trigonal molybdenum vanadium carbide MoVC (P3m1, No. 156) was studied in DFT-PBEsol, where its density of states N(E) averaged over approximately E_F ± 0.2 eV equals 0.473 states/eV per atom, its mean Fermi velocity ⟨v_F⟩ equals 4.713 10⁵ m/s, its Voigt–Reuss–Hill shear modulus equals 156.0 GPa, its E_VRH equals 390.4 GPa, its second-order elastic constant C11 equals 516.2 GPa and its second-order elastic constant C12 equals 120.1 GPa. A sheet of AlN (P-6m2) (2 layers) was studied in HSE06@PBE, where its calculated smallest direct gap equals 4.464 eV. Experiment gives AlN (F-43m) a smallest direct gap of 5.93 eV (film, spectroscopic ellipsometry). tetragonal sodium zinc indium telluride NaZn2InTe4 (I-42m, No. 121) was studied in r2SCAN+rVV10, where its total magnetic moment per atom equals 0.00 μB/atom. rhombohedral sodium silver yttrium chloride NaAg2YCl6 (R-3, No. 148) (temperature: 300) was studied in PET-OMAD, anharmonic (SCPH) (on a structure that the potential relaxed and DFT didn't), where its MLIP-based SCPH lowest static phonon frequency of the superlattice at 300 K equals 16 cm⁻¹, its lowest cell-doubling ω_static (SCPH, 300 K, MLIP) equals 18 cm⁻¹, its anharmonicity metric σ_A (MLFF-based SCPH, T = 300 K) equals 0.43, its vibrational free energy at 300 K from SCPH with a machine-learned potential equals -52.9 meV atom⁻¹ and its temperature above which the structure is dynamically stable by SCPH with a machine-learning interatomic potential equals 0.0 K.